Q: What does r2SCAN give for GeLi₈O₆ [P6₃cm, #185]?
A: The pressure derivative of the highest mode frequency is 6.0 cm-1/GPa, the γi of the highest-frequency mode is 0.62, the lowest mode gamma of vibrations at 50 cm-1 or higher is 0.2 and the B is 81 GPa.

Task: estimate the r2SCAN result for As₈Ga₇In [F4̄3m, #216].
Answer: pressure derivative of the highest mode frequency 4.7 cm-1/GPa, γi of the highest-frequency mode 1.27, lowest mode gamma of vibrations at 50 cm-1 or higher -1.4 and B 70 GPa

Q: What does r2SCAN give for C40 Si₂V [P6₄22, #181]?
A: The pressure derivative of the highest mode frequency is 3.3 cm-1/GPa, the γi of the highest-frequency mode is 1.43, the lowest mode gamma of vibrations at 50 cm-1 or higher is -0.2 and the B is 187 GPa.
Experiment gives Si2V (P6422) a bulk modulus of 167.2 GPa (single crystal, Hill average of measured single-crystal elastic constants).

Q: What does r2SCAN give for Au₂Si₂Sr [I4/mmm, #139]?
A: The pressure derivative of the highest mode frequency is 10.8 cm-1/GPa, the γi of the highest-frequency mode is 2.69, the lowest mode gamma of vibrations at 50 cm-1 or higher is 1.58 and the B is 95 GPa.

Q: What does r2SCAN give for MoO₁₂P₂Zr₂ [Pbcn, #60]?
A: The pressure derivative of the highest mode frequency is 7.0 cm-1/GPa, the γi of the highest-frequency mode is 0.38 and the B is 64 GPa.

Q: What does r2SCAN give for Cr₂FeSe₄ [C2/m, #12]?
A: The pressure derivative of the highest mode frequency is 3.7 cm-1/GPa, the γi of the highest-frequency mode is 0.84, the lowest mode gamma of vibrations at 50 cm-1 or higher is 0.3 and the B is 64 GPa.

Task: estimate the r2SCAN result for Ga₆Mn₅ [C2/m, #12].
Answer: pressure derivative of the highest mode frequency 5.5 cm-1/GPa, γi of the highest-frequency mode 1.82, lowest mode gamma of vibrations at 50 cm-1 or higher 0.7 and B 81 GPa

Task: estimate the r2SCAN result for Cu₂NiZn [P4/mmm, #123].
Answer: pressure derivative of the highest mode frequency 3.6 cm-1/GPa, γi of the highest-frequency mode 2.28, lowest mode gamma of vibrations at 50 cm-1 or higher 1.81 and B 167 GPa

Task: estimate the r2SCAN result for Ba₃O₅Si [I4/mcm, #140].
Answer: pressure derivative of the highest mode frequency 5.0 cm-1/GPa, γi of the highest-frequency mode 0.47, lowest mode gamma of vibrations at 50 cm-1 or higher 0.2 and B 83 GPa

Q: What does r²SCAN+U give for O₄WZr [I4₁/amd, #141]?
A: The pressure derivative of the highest mode frequency is 3.0 cm-1/GPa, the γi of the highest-frequency mode is 1.21, the lowest mode gamma of vibrations at 50 cm-1 or higher is 1.19 and the B is 279 GPa.

Task: estimate the r2SCAN result for Cu₇Ni [Fm3̄m, #225].
Answer: pressure derivative of the highest mode frequency 3.7 cm-1/GPa, γi of the highest-frequency mode 2.36, lowest mode gamma of vibrations at 50 cm-1 or higher 1.5 and B 171 GPa

Q: What does r²SCAN+U give for Ba₂FeO₆Re [I4/mmm, #139] (remark: In frozen waves, with the same functional and other k-points, the mode nearest to the one at 408 cm⁻¹ lies at 391, so that frequency is doubtful)?
A: The pressure derivative of the highest mode frequency is 3.4 cm-1/GPa, the γi of the highest-frequency mode is 0.60, the lowest mode gamma of vibrations at 50 cm-1 or higher is 0.52 and the B is 135 GPa.
Experiment gives Ba2FeO6Re (Fm-3m) a bulk modulus of 152 GPa (powder, 295 K, synchrotron XRD in a diamond anvil cell to about 30 GPa).